Computed values

When ordered TiIn0.5Al0.5 (P4/mmm) is calculated with vdW-DF2, the volume is 18.6 Å³ per atom.
We ran Stillinger-Weber (force field) on Hg2Zn2Se3Te (Cm) (-2.4% biaxial strain in the (001) plane) and found that its volume is 26.1 Å³ per atom.
When BAlAs2 (Pmm2) ((001) plane strained biaxially by -1.5%) is calculated with r2SCAN, the volume is 17.7 Å³ per atom.
When η-carbide-type Zr4Pd2O is calculated with r2SCAN, the volume is 17.4 Å³ per atom. Experimentally, it has a volume of 17.24 Å³/atom (diffraction).
We ran PET-OMAD-S (machine-learned potential) on pyroxene-type BiGaO3 and found that its volume is 13.8 Å³ per atom.
We ran r2SCAN on Zr3PdAu2Al3 (P-62m) and found that its volume is 18.2 Å³ per atom.
When Ga3AlAsSb3 (Cm) is calculated with r2SCAN, the volume is 27.4 Å³ per atom.
We ran r2SCAN on Fr2RbIrF6 (Fm-3m) and found that its volume is 20.5 Å³ per atom.
When CuTaO3 (C2/m) is calculated with r2SCAN, the volume is 13.7 Å³ per atom.
When N (Cmcm) (uniaxial strain ε = +1.5% along [010]) is calculated with rev-vdW-DF2 (remark: doubtful: two programs disagree under rev-vdW-DF2), the volume is 21.5 Å³ per atom.
We ran PBEsol on Cu4CdHgSn2Te8 (Amm2) and found that its volume is 29.4 Å³ per atom.
When Cu4Zr6N6Se5 (R-3m) is calculated with r2SCAN, the volume is 15.4 Å³ per atom.